Calculated properties

Crystal & Symmetry & Method & Bulk modulus in the Reuss approximation at T = 300 K from the r2SCAN meta-GGA [GPa] & expt. \\
\hline
As6 In1 Si18 & P$\bar{3}$1m, no. 162 & r2SCAN, Reuss's bound at 300 K & 23.5 & - \\
chalcopyrite ZnGeP2 & I-42d & r2SCAN, Reuss's bound at 300 K & 81.8 & bulk modulus 79 GPa (energy-dispersive x-ray diffraction in a diamond anvil cell) \\